{"formula": "Y3Sb2Te", "sg": "P-3m1", "xc": "r²SCAN", "volume [Å³/atom]": 29.8}
{"formula": "Cu2SiSe3", "sg": "Cc", "case": "n-type carriers", "xc": "r²SCAN + SOC", "remark": "The undoped crystal's own electrons and holes change the coefficient by 10 μV/K or more up to 10¹⁸ per cm³ at 900 K, and the second set's often at heavier doping and lower temperature too. Those values hang on the gap, and on giving electrons and holes the same relaxation time. r2SCAN usually makes a gap too narrow. HSE06 gives these bands a gap of 1.37 eV", "Seebeck coefficient (1e+18 cm⁻³ doping, 900 K) [μV/K]": -320, "Seebeck coefficient (1e+19 cm⁻³ doping, 900 K) [μV/K]": -261, "Seebeck coefficient (1e+20 cm⁻³ doping, 900 K) [μV/K]": -158, "Seebeck coefficient (1e+21 cm⁻³ doping, 900 K) [μV/K]": -89}
{"formula": "LaPtGe (lanthanum platinum germanide)", "sg": "I41md", "xc": "r²SCAN", "energy below which phonons contribute half of the electrical resistivity at 77 K [meV]": 8.5}
{"formula": "CoGd4At5", "sg": "P-1", "xc": "HSE06", "theoretical E_g [eV]": 0.27}
{"formula": "Zn3BeS4 (zinc beryllium sulfide)", "sg": "I-42m", "case": "Zn on the S site (Zn_S)", "xc": "DD-RSH-CAM", "double acceptor level (-1/-2) above E_v [eV]": 4.31, "double acceptor level (-1/-2) below E_c [eV]": 0.37}
{"formula": "CsPb2PdBr8", "sg": "P-1", "xc": "HSE06", "maximum absolute local magnetic moment on Pd (atomic-sphere integration) [Bohr magnetons]": 0.50, "maximum absolute local magnetic moment on Br (atomic-sphere integration) [Bohr magnetons]": 0.14}
{"formula": "Ba4NpTa3O12 (barium neptunium tantalum oxide)", "sg": "Im-3m", "xc": "r²SCAN", "abs(m_spin) on Np (SOC) [Bohr magnetons]": 2.46}
{"formula": "Hf3O (hafnium oxide)", "sg": "R-3c", "xc": "r²SCAN", "resistivity scaling figure of merit ρ_0 × λ [10⁻¹⁶ Ω m²]": 38.4, "product of bulk resistivity and mean free path along the most favourable axis [10⁻¹⁶ Ω m²]": 23.3, "highest ρλ among the transport axes [10⁻¹⁶ Ω m²]": 57.0, "current spin polarization P (majority minus minority) [%]": 0.00}
{"formula": "La3WO6(BO3)", "sg": "P63", "case": "at 600 K", "xc": "r²SCAN", "cubic-to-harmonic force ratio in percent at classical thermal displacements": 20, "percentage contribution of four-phonon processes to the scattering of heat-carrying phonons": 23, "percentage of κ_lat carried by phonon coherences": 59}
{"formula": "In5Se (indium selenide)", "sg": "C2/m", "xc": "r²SCAN", "principal EFG component V_zz at the Se site [×10²¹ V/m²]": -7.19, "EFG asymmetry (Se)": 0.45}
{"formula": "intermetallic Sc3Co8Sn", "sg": "P3m1", "xc": "r²SCAN", "Sc 3d orbital occupancy per atom": 2.0, "barycentre of the filled part of the Sc 3d band referenced to the Fermi energy [eV]": -2.32, "Co 3d orbital occupancy per atom": 7.8, "barycentre of the filled part of the Co 3d band referenced to the Fermi energy [eV]": -2.68, "Sn 5s orbital occupancy per atom": 1.4, "barycentre of the filled part of the Sn 5s band referenced to the Fermi energy [eV]": -8.60}
{"formula": "HfMo8", "sg": "I4/mmm", "xc": "PET-OMat-S (machine-learned potential)", "VRH shear modulus G [GPa]": 96.74, "Young's modulus (Voigt–Reuss–Hill average) [GPa]": 253.9, "C11 [GPa]": 381.3, "C12 [GPa]": 148.6, "C13 [GPa]": 143.4, "C33 [GPa]": 399.4}
{"formula": "amorphous Ta0.9Ca0.1O2.35 on SiGe3", "xc": "r²SCAN", "remark": "a learned potential made the glass; this method failed its lab check", "density of the insulating layer [g cm⁻³]": 6.526, "gate dielectric optical permittivity ε_opt": 3.741}
{"formula": "C14H12O8S4", "sg": "P-1", "case": "+1.2% axial strain in the [100] direction", "xc": "r²SCAN+D3(BJ)", "volume [Å³/atom]": 11.1, "experiment": "unstrained C14H12O8S4 (P-1): volume = 11.43 Å³/atom (100 K, diffraction)"}
{"formula": "intermetallic Pd3Ag2Au4", "sg": "C2/m", "xc": "r²SCAN", "maximum ρλ over the transport axes [×10⁻¹⁶ Ω m²]": 15.2}
{"formula": "Ag3BiCd2O6 (silver bismuth cadmium oxide)", "sg": "C2/m", "xc": "r²SCAN", "elastic modulus c46 [GPa]": 0.8}
{"formula": "intermetallic BaCa2LaNi", "sg": "P4/mmm", "xc": "r²SCAN", "Ni 3d orbital occupancy per atom": 9.0, "barycentre of the filled part of the Ni 3d band referenced to the Fermi energy [eV]": -1.93}
{"formula": "NaCl-type KI", "xc": "GGA-PBE", "unit-cell edge length a [angstrom]": 7.180, "experiment": "a = 7.066 Å (fcc, 298 K)"}
{"formula": "Sc2Sb (scandium antimonide)", "sg": "P4/nmm", "xc": "r²SCAN", "average Sc Bader charge [e]": 1.07, "average Sb Bader charge [e]": -2.14}
{"formula": "Ag5AuF8 (silver gold fluoride)", "sg": "I-4", "xc": "r²SCAN shifted to the HSE06 gap", "theoretical offset of the absorption onset above the band gap [eV]": 0.02, "absorption threshold for vertical transitions at α = 10 μm⁻¹ [eV]": 1.88, "direct absorption coefficient at 589 nm [per μm]": 1.5, "theoretical maximum power conversion efficiency of a 0.5 μm thick solar cell from direct absorption [%]": 28.0}
{"formula": "Sm3Ru2Ge4 (samarium ruthenium germanide)", "sg": "C2/m", "xc": "r²SCAN", "Sm-5d N(E_F) per eV per Sm atom": 0.47, "Ru-4d N(E_F) per eV per Ru atom": 0.63, "Ge-4s N(E_F) per eV per Ge atom": 0.029, "Ge-4p N(E_F) per eV per Ge atom": 0.21}
{"formula": "La2Cu4AgGe3 (lanthanum copper silver germanide)", "sg": "P-4m2", "xc": "r²SCAN", "maximum ρλ over the transport axes [×10⁻¹⁶ Ω m²]": 27.9}
{"formula": "Cd4HgS5", "sg": "Imm2", "xc": "r²SCAN", "harmonic average of the effective mass of holes over crystal directions [m_0]": 0.323}
{"formula": "Ag2Au3S3", "sg": "C2", "xc": "r²SCAN+rVV10", "EFG asymmetry (Ag)": 0.96}